DFT results

r²SCAN predicts that Zr5S8 (space group R-3m) has an elastic constant (C11) of 159 GPa, an elastic constant (C12) of 39.1 GPa, an elastic constant (C13) of 46.9 GPa, an elastic constant (C33) of 106 GPa, an elastic constant (C44) of 48.0 GPa and an elastic constant (C14) of -15.4 GPa.
r2SCAN and r2SCAN+rVV10 predicts that MgGa2Te2Se2 (space group C2) has a largest Pockels coefficient of 4.77 pm/V, a largest n3r of 87.2 pm/V and a largest n3r over the permittivity along the field of 9.13 pm/V.
r2SCAN+rVV10 gives KBeInCl4 (space group P21/m) an elastic constant (C46) of -0.3 GPa.
HSE predicts that Li2AgZn (space group P4/mmm) (at 6 GPa) has a density of states within about 0.2 eV of the Fermi level of 0.268 states/eV per atom.
r²SCAN gives La2ScSnC (space group P4/mmm) a volume of 25.4 Å³ per atom.
r2SCAN+rVV10 gives a random solid solution of As2S1.5Se1.5 (space group P21/c) a mixing energy of 3.1 meV/atom, an interaction parameter of 0.020 eV per shared site, a density of 4.21 g/cm³ and a volume above Vegard's law of 0.3 %.
PET-OMat-S (machine-learned potential) predicts that CoPt3 (space group P4/mmm) has an elastic constant C44 of 85.91 GPa, a Poisson's ratio (Hill average) of 0.327, a longitudinal speed of sound in a polycrystal of 4.091 km/s, a transverse speed of sound in a polycrystal of 2.074 km/s and an elastic Debye temperature of 283.6 K.
r²SCAN gives a neutral Si vacancy (V_Si) in Sr13Al6Si8O (space group C2/m) (under Si-rich conditions, 4i site with fractional coordinates 0.13, 0, 0.96) a formation energy of 1.53 eV.
r2SCAN, Reuss's bound at 300 K gives NaN3 (space group I4/mcm) a Reuss bulk modulus at 300 K by r2SCAN of 26.0 GPa. Measurements on NaN3 (C2/m) find a bulk modulus of 17.56 GPa (equation of state).
HSE predicts that BaMnBr4 (space group I41/amd) has a sizes of the largest moments within atomic spheres (Mn) of 4.42 μB.
r²SCAN predicts that the (011) surface of HfZrRuPtSnTe (space group Pmm2) (remark: may be polar) has a surface energy of 1.55 J/m².
HSEsol gives the (010) surface of SiSn (space group Pnnm) (12.7 Å film, hydrogen-capped) a surface ionization energy of 4.78 eV.
r²SCAN gives SrAgTeF (space group P4/nmm) a mean Bader basin volume (Ag) of 20.8 Å³, a mean Bader basin volume (Sr) of 18.2 Å³, a mean Bader basin volume (Te) of 37.3 Å³ and a mean Bader basin volume (F) of 14.7 Å³.
r²SCAN predicts that ordered Ba0.5Ca0.5ScF5 (space group I4/mmm) has an isochoric specific heat at 298 K of 0.649 J/(g K).
HSE predicts that Bi4Ti3O12 (space group C2/m) has a calculated least direct gap of 4.03 eV, a calculated band gap with spin-orbit coupling of 2.83 eV and a calculated least direct gap with spin-orbit coupling of 3.58 eV. As measured, Bi4Ti3O12 (phase not stated) has a band gap of 3.1 eV.
r²SCAN predicts that Sc3NiAu2 (space group P4/mmm) (remark: metallic, and in good metals electrons carry most of the heat) has a bulk over shear modulus of 2.82, a longitudinal sound speed of 4.37 km/s, a transverse sound speed of 2.14 km/s, a mean sound speed of 2.41 km/s, a Debye temperature of 273 K and a minimum lattice thermal conductivity of 0.70 W/(m K).
r2SCAN+rVV10 gives a film of NaH(100) on Y2GeO5(10-1) a work of separation of 0.653 J/m², a shortest distance across of 2.25 Å and an interface dipole of -1.27 eV.
r2SCAN+rVV10 predicts that InPTe4 (space group P-42c) has an electron mass (in the ab plane) of 0.58 m_e and an electron mass (along c) of 0.42 m_e.
r²SCAN predicts that MgNbNiIr (space group F-43m) has a states at Fermi level with spin-orbit coupling of 0.10 per eV per atom and a cohesive energy with spin-orbit coupling of 5.14 eV/atom.
r²SCAN gives ErAgSe2 (space group P212121) a bulk modulus of 59 GPa.
r2SCAN+rVV10 predicts that SeO2 (space group P42/mbc) (300 K) has a lattice thermal conductivity (a) of 1.5 W/(m K), a lattice thermal conductivity (b) of 1.5 W/(m K) and a lattice thermal conductivity (c) of 4.4 W/(m K).
r2SCAN+rVV10 with HSE06 band edges gives Nd on Pt's site in Rb2PtCl6 (space group Fm-3m) (in the growth that favours it most) a formation energy with Fermi level in mid gap of 2.03 eV.
r²SCAN gives Zr3Zn2Al3 (space group Cmcm) a bulk modulus of 115 GPa.
r²SCAN gives Y2AgAu3Ga4 (space group P-4m2) a resistivity times mean free path along worst axis of 15.6 ×10⁻¹⁶ Ω m².